First-principles data

crystal, symmetry, case, functional, cell volume per atom [Å³ per atom], experiment
orthorhombic Ca1 Ge4 La1 Pd2, "Amm2, no. 38", -, r2SCAN meta-GGA, 21, -
tetragonal Ag2 Au1 Mn1 S4, "I-42m, no. 121", -0.5% biaxial strain in the (001) plane, r2SCAN+rVV10, 21, -
MoSi2O6, C2/c, -, r2SCAN+U, 12, -
tetragonal Au1 Li3 O3, "P4_2/mnm, no. 136", -, r2SCAN meta-GGA, 11, volume 10.60 Å³/atom (diffraction)
tetragonal ordered Hf0.5Zr1.5Ag, "P4mm, no. 99", -, PET-OMAD-S (machine-learned potential), 20, -
Ba3Ni2O5, Cmme, -, r2SCAN+U, 17, -
rhombohedral Al1 As1 Ba2 Pd6, "R-3m, no. 166", -, r2SCAN meta-GGA, 22, -
orthorhombic magnesium orthoborate (Mg3(BO3)2), "Pnnm, no. 58", -, DFT (PBE), 10, volume 9.29 Å³/atom (diffraction)
MgGa2SiN4, Pmn21, -, r2SCAN+rVV10, 11, -
H2TeO4, P21/c, -, r2SCAN+D4, 10, -
SrMgRh, P-62m, -, r2SCAN meta-GGA, 23, -
Bi12In3TiO28, P1, -, r2SCAN meta-GGA, 15, -